Crystal & Symmetry & System & Functional & Remark & Result & measured \\
\hline
Sc2TiN2 & P-3m1 & - & r2SCAN meta-GGA & - & phonon-limited resistivity at 300 K along the best direction in r2SCAN 18.70 μΩ cm; ratio of the highest to the lowest resistivity by direction in r2SCAN 6.67; phonon-limited resistivity at 77 K by Ziman's formula 1.67 μΩ cm; rise of the phonon-limited resistivity with temperature at 300 K in r2SCAN 0.454 % per K; Drude lifetime of the electrons at 300 K in r2SCAN 20.3 fs; plasma energy in r2SCAN 3.04 eV & - \\
orthorhombic Ag$_{4}$BaGe$_{2}$Si$_{2}$Sr & Amm2 & - & r2SCAN meta-GGA & - & lowest optical phonon at the zone centre (negative if imaginary) 52.30 cm⁻¹ & - \\
V3RhN & Pm-3m & - & r2SCAN meta-GGA & - & colour CIELAB (L*) 81; colour CIELAB (a*) 3; colour CIELAB (b*) -1; colour CIELAB (C*) 3 & - \\
InGaSSe2 & R3m & - & PET-OMat-S+D3(BJ) (machine-learned potential) & - & bulk modulus 32 GPa & - \\
MoS2 & - & Si migration by the interstitial mechanism, bulk 2H, charge 0 & HSE06 hybrid DFT & this method missed its lab check & migration barrier (within the (0 0 1) plane) 0.63 eV & - \\
rhombohedral BaH$_{2}$O$_{10}$V$_{2}$Zn$_{3}$ & R$\bar{3}$m & Vac$_{\mathrm{O}}$ defect, lattice site 18h, frac. coords 0.16 0.84 0.56, in the growth limit where the defect forms most readily & r2SCAN with HSE06 band edges & further charges may be stable; By its imaginary polar vibration the perfect crystal would distort at 0 K, and these numbers are for the undistorted form & formation energy with Fermi level in mid gap 1.42 eV & - \\
InAlS3 & Cmc21 & - & r2SCAN+rVV10 & - & shear modulus 19.0 GPa; Young's modulus 49.1 GPa; Poisson ratio 0.29; density 3.55 g/cm³; hydrostatic bulk modulus 33.1 GPa; universal anisotropy index 4.8 & - \\
rhombohedral IrNiSn$_{4}$ & R$\bar{3}$m & - & HSE06 hybrid DFT & - & volume 20.6 Å³ per atom & - \\
orthorhombic C$_{7}$H$_{4}$BrF$_{2}$NO & P2$_{1}$2$_{1}$2$_{1}$ & - & r2SCAN+rVV10 shifted to the HSE06 gap & - & onset of direct absorption at 1 per μm 4.93 eV; calculated onset above band gap 0.01 eV; onset of direct absorption at 10 per μm 4.96 eV; direct absorption at 589 nm 0.00 per μm; efficiency of an ideal solar cell 0.5 μm thick by direct absorption 0.0 % & - \\
tetragonal Co$_{2}$LaSi$_{2}$Y & P4mm & - & r2SCAN meta-GGA & - & states at the Fermi level 0.36 per eV per atom & - \\
monoclinic calcium diantimonide (CaSb$_{2}$) & P2$_{1}$/m & - & r2SCAN meta-GGA & - & plasma energy 2.0 eV; root mean square Fermi speed 0.51 ×10⁶ m/s; states of both spins at Fermi level 0.17 per eV per atom; electron phonon coupling lambda 0.57; transport electron phonon coupling 0.60; phonon energy below which half of the transport coupling lies 7.0 meV & electron–phonon coupling constant 0.458 (monoclinic, single crystal, by McMillan's formula, specific heat and Tc) \\
hexagonal NSiTi$_{2}$ & P6$_{3}$/mmc & - & r2SCAN meta-GGA & - & formation energy -1.31 eV per atom & - \\